Calculated properties

r2SCAN, harmonic predicts that BiPaO4 (I41/amd) has a r2SCAN-calculated lowest optical vibrational frequency at Γ (minus sign for imaginary modes) of 74 cm⁻¹, a highest Γ-point phonon frequency without LO-TO splitting (r2SCAN) of 633 cm⁻¹, a r2SCAN minimum phonon frequency ω_min over cell-doubling modes (< 0 if imaginary) of 57 cm⁻¹, a frequency of the most unstable phonon mode from r2SCAN (negative, or 0 if all modes are stable) of 0 cm⁻¹, a highest lattice vibrational frequency from the r2SCAN meta-GGA of 633 cm⁻¹ and a r²SCAN mean phonon frequency of 278 cm⁻¹.

r2SCAN, harmonic gives Li3OF (R-3m, No. 166) a r2SCAN-calculated lowest optical vibrational frequency at Γ (minus sign for imaginary modes) of 94 cm⁻¹, a highest Γ-point phonon frequency without LO-TO splitting (r2SCAN) of 666 cm⁻¹, a r2SCAN minimum phonon frequency ω_min over cell-doubling modes (< 0 if imaginary) of 70 cm⁻¹, a frequency of the most unstable phonon mode from r2SCAN (negative, or 0 if all modes are stable) of -51 cm⁻¹ and a highest lattice vibrational frequency from the r2SCAN meta-GGA of 726 cm⁻¹.

r2SCAN+rVV10, harmonic predicts that gallium(II) selenide (GaSe) (C2/m, No. 12) has a r2SCAN-calculated lowest optical vibrational frequency at Γ (minus sign for imaginary modes) of 54 cm⁻¹, a highest Γ-point phonon frequency without LO-TO splitting (r2SCAN) of 313 cm⁻¹, a r2SCAN minimum phonon frequency ω_min over cell-doubling modes (< 0 if imaginary) of 5 cm⁻¹, a frequency of the most unstable phonon mode from r2SCAN (negative, or 0 if all modes are stable) of 0 cm⁻¹, a highest lattice vibrational frequency from the r2SCAN meta-GGA of 314 cm⁻¹ and a r²SCAN mean phonon frequency of 162 cm⁻¹. In experiments on GaSe (ε, P-6m2), the highest zone-centre phonon is 308.6 cm⁻¹ (298 K, A1' mode, Raman).

r2SCAN+rVV10, harmonic gives PbSbO2I (Cmcm, No. 63) (element: Sb) a r2SCAN-calculated lowest optical vibrational frequency at Γ (minus sign for imaginary modes) of 57 cm⁻¹, a highest Γ-point phonon frequency without LO-TO splitting (r2SCAN) of 542 cm⁻¹, a r2SCAN minimum phonon frequency ω_min over cell-doubling modes (< 0 if imaginary) of 30 cm⁻¹, a frequency of the most unstable phonon mode from r2SCAN (negative, or 0 if all modes are stable) of 0 cm⁻¹, a highest lattice vibrational frequency from the r2SCAN meta-GGA of 570 cm⁻¹ and a r²SCAN mean phonon frequency of 204 cm⁻¹.

r2SCAN, harmonic gives TaNbSn (Cmcm) (element: Sn) a r2SCAN-calculated lowest optical vibrational frequency at Γ (minus sign for imaginary modes) of 91 cm⁻¹, a highest Γ-point phonon frequency without LO-TO splitting (r2SCAN) of 215 cm⁻¹, a r2SCAN minimum phonon frequency ω_min over cell-doubling modes (< 0 if imaginary) of 64 cm⁻¹, a frequency of the most unstable phonon mode from r2SCAN (negative, or 0 if all modes are stable) of 0 cm⁻¹, a highest lattice vibrational frequency from the r2SCAN meta-GGA of 222 cm⁻¹ and a r²SCAN mean phonon frequency of 151 cm⁻¹.

r2SCAN, harmonic gives TlLaSe2 (P63/mmc, No. 194) (element: Tl) a r2SCAN-calculated lowest optical vibrational frequency at Γ (minus sign for imaginary modes) of 31 cm⁻¹, a highest Γ-point phonon frequency without LO-TO splitting (r2SCAN) of 189 cm⁻¹, a r2SCAN minimum phonon frequency ω_min over cell-doubling modes (< 0 if imaginary) of 17 cm⁻¹, a frequency of the most unstable phonon mode from r2SCAN (negative, or 0 if all modes are stable) of 0 cm⁻¹, a highest lattice vibrational frequency from the r2SCAN meta-GGA of 189 cm⁻¹ and a r²SCAN mean phonon frequency of 93 cm⁻¹.

r2SCAN, harmonic gives Li10Cu2BN5 (R-3m, No. 166) a r2SCAN-calculated lowest optical vibrational frequency at Γ (minus sign for imaginary modes) of 74 cm⁻¹, a highest Γ-point phonon frequency without LO-TO splitting (r2SCAN) of 1735 cm⁻¹, a r2SCAN minimum phonon frequency ω_min over cell-doubling modes (< 0 if imaginary) of -77 cm⁻¹ and a highest lattice vibrational frequency from the r2SCAN meta-GGA of 1743 cm⁻¹.

r2SCAN+rVV10, harmonic gives Sc2Ta4O2Se11 (C2/m, No. 12) a r2SCAN-calculated lowest optical vibrational frequency at Γ (minus sign for imaginary modes) of -116 cm⁻¹, a highest Γ-point phonon frequency without LO-TO splitting (r2SCAN) of 817 cm⁻¹, a r2SCAN minimum phonon frequency ω_min over cell-doubling modes (< 0 if imaginary) of -115 cm⁻¹, a frequency of the most unstable phonon mode from r2SCAN (negative, or 0 if all modes are stable) of -116 cm⁻¹ and a maximum phonon frequency (dispersion-corrected r2SCAN) of 817 cm⁻¹.

r2SCAN, harmonic gives OsSbS (P21/c, No. 14) a r2SCAN-calculated lowest optical vibrational frequency at Γ (minus sign for imaginary modes) of 110 cm⁻¹, a highest Γ-point phonon frequency without LO-TO splitting (r2SCAN) of 430 cm⁻¹, a r2SCAN minimum phonon frequency ω_min over cell-doubling modes (< 0 if imaginary) of 71 cm⁻¹, a frequency of the most unstable phonon mode from r2SCAN (negative, or 0 if all modes are stable) of 0 cm⁻¹, a highest lattice vibrational frequency from the r2SCAN meta-GGA of 430 cm⁻¹ and a r²SCAN mean phonon frequency of 224 cm⁻¹.

r2SCAN+rVV10, harmonic predicts that B1 yttrium monotelluride (at: X) has a r2SCAN-calculated lowest optical vibrational frequency at Γ (minus sign for imaginary modes) of 174 cm⁻¹, a highest Γ-point phonon frequency without LO-TO splitting (r2SCAN) of 174 cm⁻¹, a r2SCAN minimum phonon frequency ω_min over cell-doubling modes (< 0 if imaginary) of 10 cm⁻¹, a frequency of the most unstable phonon mode from r2SCAN (negative, or 0 if all modes are stable) of 0 cm⁻¹, a highest lattice vibrational frequency from the r2SCAN meta-GGA of 176 cm⁻¹ and a r²SCAN mean phonon frequency of 110 cm⁻¹.

r2SCAN+rVV10, harmonic gives CsNaSe (P63/mmc) (element: Na) a r2SCAN-calculated lowest optical vibrational frequency at Γ (minus sign for imaginary modes) of 46 cm⁻¹, a highest Γ-point phonon frequency without LO-TO splitting (r2SCAN) of 199 cm⁻¹, a r2SCAN minimum phonon frequency ω_min over cell-doubling modes (< 0 if imaginary) of -9 cm⁻¹, a frequency of the most unstable phonon mode from r2SCAN (negative, or 0 if all modes are stable) of -9 cm⁻¹ and a highest lattice vibrational frequency from the r2SCAN meta-GGA of 230 cm⁻¹.

r2SCAN, harmonic gives K2NaAlF6 (Fm-3m) a r2SCAN-calculated lowest optical vibrational frequency at Γ (minus sign for imaginary modes) of 64 cm⁻¹, a highest Γ-point phonon frequency without LO-TO splitting (r2SCAN) of 590 cm⁻¹, a r2SCAN minimum phonon frequency ω_min over cell-doubling modes (< 0 if imaginary) of 68 cm⁻¹, a frequency of the most unstable phonon mode from r2SCAN (negative, or 0 if all modes are stable) of 0 cm⁻¹, a highest lattice vibrational frequency from the r2SCAN meta-GGA of 666 cm⁻¹ and a r²SCAN mean phonon frequency of 271 cm⁻¹. Experiment gives it a highest zone-centre phonon of 590 cm⁻¹ (infrared band).